When ordered AlSeCl₀.₅Br₀.₅ [#25] is calculated with PBE0, the calculated direct band gap is 2.978 eV. When CuSiO₃ [#62] is calculated with r2SCAN, the net magnetization is 0.0 μB per atom. When Cu₂Sc₆S₇ [#148] is calculated with PBE, the net magnetization is 0.0 μB per atom. We ran PBEsol on RuCuAl₄ [#97] and found that its direction-averaged Drude plasma frequency is 5.774 eV, its ħω_p,ab is 6.386 eV, its ħω_p,c is 4.297 eV, its ρ × λ (directional average) is 9.650 10⁻¹⁶ Ω m², its basal-plane ρλ is 8.002 10⁻¹⁶ Ω m² and its c-axis resistivity–mean free path product is 16.41 10⁻¹⁶ Ω m². When cubic AlAs (+2% biaxial strain in the (111) plane, other dimensions held) is calculated with PBE, the directionally averaged hole effective mass (harmonic mean) is 0.218 m_e, the E_strained − E_unstrained is 9.447 meV/atom and the ⟨σ∥⟩ (tension positive) is 3.065 GPa. When Cd₃S₂Br₂ [#166] is calculated with HSE06+D3, the net magnetization is 0.0 μB per atom. We ran PBEsol on CoB [Pnma] (remark: doubtful: the average over energy may be far from the value at the Fermi level itself, and can even change the other way) and found that its N(E) within ~0.2 eV of EF is 0.193 states/eV per atom. When Ga2AlP2Sb [I-4m2] is calculated with PBEsol (remark: without LO-TO splitting), the maximum zone-center phonon frequency (no LO-TO splitting) is 410 cm-1. When rock salt ScBi [#225] is calculated with PET-OMAD-S (machine-learned potential), the Voigt–Reuss–Hill shear modulus is 35.04 GPa, the VRH-averaged elastic modulus E is 87.69 GPa, the C11 is 146.3 GPa, the C12 is 15.00 GPa, the C44 is 22.37 GPa and the Voigt-Reuss-Hill Poisson ratio ν_VRH is 0.251. We ran HSE06@PBE on wurtzite BP (at 8 GPa) and found that its calculated band-gap energy is 1.5 eV. In the lab, BP (F-43m) at ambient pressure shows a band gap of 2.0 eV (298 K). We ran PBEsol on InVC₂ [#160] and found that its calculated direct band gap is 1.172 eV. When NbN [#225] is calculated with the RPA on formation and cohesion (on r²SCAN's orbitals), the RPA atomization energy per atom is 6.92 eV atom⁻¹ and the random-phase-approximation (RPA) formation energy is -1.05 eV atom⁻¹. Experiment gives it a cohesive energy of 7.49 eV per atom (NaCl type). Experiment gives NbN (hexagonal) a formation enthalpy of -56.8 kcal/mol. We ran PBE on a neutral cadmium vacancy defect (v(Cd)) in ordered Cd₀.₅Zn₀.₅Se [#26] (32-atom cell) and found that its average nearest-neighbor outward relaxation at the defect site is -0.154 Å and its maximum host-atom displacement is 0.207 Å. When fluorite-type PtGa2 [Fm-3m] is calculated with PBEsol, the ρ(300 K) is 11 μΩ-cm. As measured, PtGa2 (Fm-3m) has a resistivity of 19.05 μΩ cm (single crystal, 293 K, four-probe). When TlLaSe₂ [#194] is calculated with HSE06 with spin-orbit coupling, the offset of the smallest direct gap above the band gap from the HSE06 hybrid functional with spin-orbit interaction is 0.61 eV. We ran r2SCAN on VCr₂Si [#225] and found that its shear modulus G is 132 GPa and its elastic modulus is 321 GPa. When Li₅Al₃Si₂As₂ [#119] is calculated with HSE06, the calculated band-gap energy is 1.0 eV. When Na₄AuTl [#69] is calculated with r2SCAN, the width of the photon-energy interval showing hyperbolic behaviour is 0.00 eV, the C*ab is 4, the lightness L* is 89, the CIELAB a* is -2, the yellowness (b*) is 4 and the lowest principal plasma energy is 3.01 eV. When Ti2HfCN2 [I4/mmm] is calculated with r2SCAN, the N(E) within ~0.2 eV of EF is 0.367 states/eV per atom, the Voigt–Reuss–Hill shear modulus is 197.2 GPa, the VRH-averaged elastic modulus E is 475.5 GPa, the C11 is 499.5 GPa, the C12 is 154.1 GPa and the C13 is 126.8 GPa. We ran r²SCAN on the 3C-SiC(111) C face strained by +0.8% and fully capped with CN and CH₃ groups in a 2:1 ratio and found that its electron affinity χ is 8.08 eV. When Rb₂NaScCl₆ [#225] is calculated with HSE06, the calculated direct gap Eg^dir is 5.54 eV. We ran HSE06 on AuSbI₄ [#12] and found that its calculated band-gap energy is 2.1 eV. When Pd₃Si [#167] is calculated with r2SCAN, the net magnetization is 0.0 μB per atom. When 2H-LiNbS₂ is calculated with r²SCAN+D4, the mass density is 4.34 g/cm3 and the E_compound − E_competing phases is -66 meV/atom.